With vdW-DF2, we obtain for Cu replacing Cd in CdZnSe₂ (P4̄m2) (12.5% Cu substitution) a computed largest energy gap near the Fermi level of 0.787 eV and a computed gap between the highest occupied and lowest unoccupied levels of 0.000 eV. Measurements on undoped CdZnSe2 (alloy, F-43m) find a band gap of 2.1 eV (experimental value quoted from Adachi's 2009 compilation). With HSE06, we obtain for Al replacing Ga in YSc₂Ga₂N₅ (R3̄m) (1/6 substitution) a computed largest energy gap near the Fermi level of 2.009 eV and a computed gap between the highest occupied and lowest unoccupied levels of 2.009 eV. With HSE06@PBE, we obtain for a neutral S vacancy in antifluorite Li2S (Fm-3m) (48-atom cell) a computed largest energy gap near the Fermi level of 2.387 eV and a computed gap between the highest occupied and lowest unoccupied levels of 1.827 eV. Calculations on the neutral Ga vacancy (site 2 of 4) in InGa₂As₃ (P1) (periodic cell with 24 atoms) with PBE+D3(BJ) yield a computed largest energy gap near the Fermi level of 0.239 eV and a computed gap between the highest occupied and lowest unoccupied levels of 0.000 eV. Calculations on wurtzite SiC with rSCAN yield a computed largest energy gap near the Fermi level of 2.687 eV and a computed gap between the highest occupied and lowest unoccupied levels of 2.687 eV. In experiments on it, the band gap is 3.3 eV (2H, indirect). With rVV10, we obtain for Se replacing N (site 4 of 8) in GeSi₂N₄ (Pm) (1/16 substitution) a computed largest energy gap near the Fermi level of 2.114 eV and a computed gap between the highest occupied and lowest unoccupied levels of 0.000 eV.